Computed values

Compound & Space group & System & experiment & Theory & Remark & Average volume per atom [Å^3/atom] \\
\hline
Ge5S3Se2 & R-3m & - & - & WC & - & 20.6 \\
ScNbN2 & P63/mmc & - & - & r2SCAN & - & 10.8 \\
trigonal Al$_6$CuAgCo$_2$ & #156 & - & - & AM05 & - & 14.6 \\
AlScCu2O2Te2 & P4mm & - & - & PBEsol & - & 15.8 \\
monoclinic Al$_3$InSb$_2$As$_2$ & #8 & +1.6% (010) biaxial strain & - & HSE06 & - & 27.9 \\
orthorhombic Sn$_2$Sb$_2$Se$_5$ & #62 & - & - & r2SCAN & - & 28.8 \\
monoclinic BeRbCsI$_4$ & #11 & - & - & r²SCAN+rVV10 & - & 41.1 \\
monoclinic AuBr$_3$ & #14 & - & volume = 30.66 Å³/atom (diffraction) & r²SCAN+rVV10 & - & 29.7 \\
tetragonal RuSe & #129 & - & - & r²SCAN+rVV10 & - & 20.5 \\
tetragonal Sn$_4$Zn$_3$Ba$_2$Ge & #115 & - & - & r2SCAN & - & 26.2 \\
Cs2HfCl4F2 & C2/m & - & - & r²SCAN+rVV10 & - & 28.7 \\
trigonal Bi$_2$O$_2$S & #164 & +1% (0001) biaxial strain & - & r2SCAN & - & 18.7 \\
monoclinic BiPd$_4$Ni & #12 & - & - & PBEsol & - & 15.4 \\
orthorhombic Pr$_4$O$_3$I$_4$ & #25 & - & - & r²SCAN+rVV10 & - & 27.8 \\
Rb2MnI4 & I4/mmm & - & - & LDA & not the ground state & 38.6 \\
orthorhombic BaZnTeO$_3$Cl$_2$ & #62 & - & - & r2SCAN & - & 21.1 \\